DFT results

With DD-r2SCANH with spin-orbit coupling, we obtain for Tl3BrF2 (Cmcm) a computed bandgap energy of 4.79 eV.
Calculations on Pb substituting for In in InAlS3 (R3c) (1 in 6) with HSE06 yield a computed largest energy gap near the Fermi level of 0.801 eV, a computed HOMO-LUMO gap of 0.023 eV, a total magnetic moment per cell of 1 μ_B and a max. atomic spin moment ms of 0.164 μ_B.
With PBEsol, we obtain for cubic InP (#216) ([001] axis strained uniaxially by -0.75%) a minimum optical phonon frequency ω_min at the Γ point (imaginary modes negative) of 295.4 cm-1, a lattice thermal conductivity at room temperature, averaged over x, y and z of 63.10 W m-1 K-1, a κL perpendicular to c at room temperature of 63.02 W m-1 K-1, a lattice thermal conductivity κL along c at room temperature of 63.25 W m-1 K-1 and an orientation-averaged phonon thermal conductivity at room temperature for isotopically pure material of 63.75 W m-1 K-1. In experiments on unstrained InP (F-43m), the thermal conductivity is 68 W/(m K) (300 K, handbook value). In experiments on unstrained InP (cubic, F-43m), the thermal conductivity is 70 W/(m K). In experiments on unstrained InP (zincblende, F-43m), the thermal conductivity is 68 W/(m K) (298 K).
With r2SCAN, we obtain for Ca7Ni8Zn6Ge8 (#225) a density of 5.57 g/cm^3, an E_hull (compound itself excluded from the hull) of 153 meV/atom, a cohesive energy of 3.53 eV per atom and a N(EF) of 0.44 per eV per atom.
Calculations on Cs2FeO(AsO4) (#12) with r2SCAN+U yield a ΔHf of -1.78 eV per atom.
Calculations on TiTc2 (#139) with r2SCAN, from the Fermi surface yield an average plasma frequency ωp of 5.64 eV.
With r2SCAN+U+rVV10, we obtain for KMnF4 (P-1) a density of 3.39 g/cm^3.
Calculations on Hf3NbC4 (#221) with PBEsol yield a density of 11.83 g/cm^3, a mean nearest-neighbor separation of 2.281 Å, a unit cell dimension a of 4.562 Å, an avg. distance from Hf to its 6 NNs of 2.281 Å and an avg. distance from Nb to its 6 NNs of 2.281 Å.
With MACE-MPA-0 (machine-learned potential), we obtain for AuIn2Sn (#187) a minimum optical phonon frequency ω_min at the Γ point (imaginary modes negative) of 10.81 cm-1.
With PBEsol, we obtain for VGeSi (#129) a volume per atom of 13.4 Å3/atom.
With PBE, we obtain for ordered Sn0.5Ge0.5S0.5Te0.5 (#8) a B0 of 28 GPa.
With PBEsol, we obtain for a neutral Li vacancy in ferroelectric LiNbO3 (R3c) (40-atom cell) a total magnetic moment per cell of 1 μ_B and a max. atomic spin moment ms of 0.096 μ_B.
Calculations on NiRuAl2 (P4/mmm) with r2SCAN yield a minimum optical phonon frequency ω_min at the Γ point (imaginary modes negative) of 169.6 cm-1, a phonon resistivity ρph perpendicular to c at room temperature of 8.742 micro-ohm cm, a ρc (phonon-limited, 300 K) of 8.571 micro-ohm cm, an electron-phonon coupling parameter of 0.198 and a conduction-electron mean free path at room temperature of 17.96 nm.
With r2SCAN+U, we obtain for BaMo2O4 (#63) a density of 6.90 g/cm^3.
Calculations on the InGa2P2As (1 0 0) surface (#44) (8.1 Å thick film) with BLYP yield a computed direct band gap of 1.423 eV.
With PBEsol, we obtain for bct Sn (#139) a volume per atom of 26.3 Å3/atom. In the lab, Sn (I4/mmm) shows a volume of 29.51 Å³/atom (diffraction).
Calculations on OsPS (#14) with r2SCAN yield a density of 9.12 g/cm^3, an E_hull (compound itself excluded from the hull) of -91 meV/atom and a cohesive energy of 5.46 eV per atom. Measurements on it find a density of 9.24 g/cm³ (arsenopyrite type, 298 K, X-ray density).
Calculations on B19 WIr (#51) (biaxially strained by -0.75% in the (001) plane) with r2SCAN yield an electronic DOS in a window of about ±0.2 eV centered on the Fermi energy of 0.592 states/eV per atom, an avg. Fermi velocity vF of 5.999 10⁵ m/s, an orientationally averaged unscreened plasma frequency of 6.792 eV, a direction-averaged ρλ of 7.301 10⁻¹⁶ Ω m², a strain energy of 3.987 meV/atom and a mean in-plane stress σ∥ (positive = tensile) of -5.876 GPa.
Calculations on ordered Ba0.5Sr0.5HfO3 (#132) with r2SCAN+rVV10 yield a density of 8.01 g/cm^3, an E_hull (compound itself excluded from the hull) of 16 meV/atom and a cohesive energy of 7.17 eV per atom.
With r2SCAN+rVV10 with independent particles and HSE06's gap, we obtain for CsAsH2 (#38) (gap: HSE06, wavelength: 589, thickness: 500) an independent-particle electronic dielectric constant of 3.95.
Calculations on Rb2MgGeBr6 (#164) with at 0 K, the Pockels tensor yield a largest linear electro-optic coefficient at constant strain of 0.00 pm/V, a max. n³r^S/ε (ε parallel to the field) of 0.00 pm/V and a constant-strain EO figure of merit n³r in the most favorable direction of 0.0 pm/V.
Calculations on BaAs2Te2S2 (P-1) with r2SCANh yield a ΔHf of -0.77 eV per atom.
With r2SCAN+rVV10, we obtain for SrNi3Ge2 (#194) a largest plasma energy ħω_p along any direction of 5.93 eV and a largest minus smallest principal plasma frequency of 4.75 eV.
With r2SCAN, we obtain for K3YV2O8 (#164) a density of 3.17 g/cm^3, an E_hull (compound itself excluded from the hull) of 6 meV/atom and a cohesive energy of 5.57 eV per atom.
With PET-OMAD-S (machine-learned potential), we obtain for OsO2 (#136) (5 GPa) a volume per atom of 10.3 Å3/atom. Experiment gives OsO2 (P42/mnm) at ambient pressure a volume of 10.75 Å³/atom (diffraction).
Calculations on ordered Li2Se0.75S0.25 (#221) with PBEsol yield a volume per atom of 16.9 Å3/atom.
Calculations on PbSnI4 (#26) with r2SCAN yield a CBM effective mass of 0.39 mₑ.
With r2SCAN, we obtain for Li2ZnO2 (#43) a density of 3.79 g/cm^3, an E_hull (compound itself excluded from the hull) of 40 meV/atom and a cohesive energy of 3.89 eV per atom.
Calculations on inverse perovskite Sr3NSb with PBEsol yield a minimum optical phonon frequency ω_min at the Γ point (imaginary modes negative) of 76.52 cm-1, a lattice thermal conductivity at room temperature, averaged over x, y and z of 2.507 W m-1 K-1 and an orientation-averaged phonon thermal conductivity at room temperature for isotopically pure material of 2.514 W m-1 K-1.
Calculations on Mg2Ir5B2As (P4/mbm) with r2SCAN yield a density of 14.05 g/cm^3, a cohesive energy of 5.89 eV per atom and a N(EF) of 0.27 per eV per atom.
Calculations on Y4AsP2 (#15) with r2SCAN yield a net spin moment of 0.00 μB/atom.
Calculations on LiSb(BO3)2 (#148) with r2SCAN yield a volume per atom of 9.6 Å3/atom.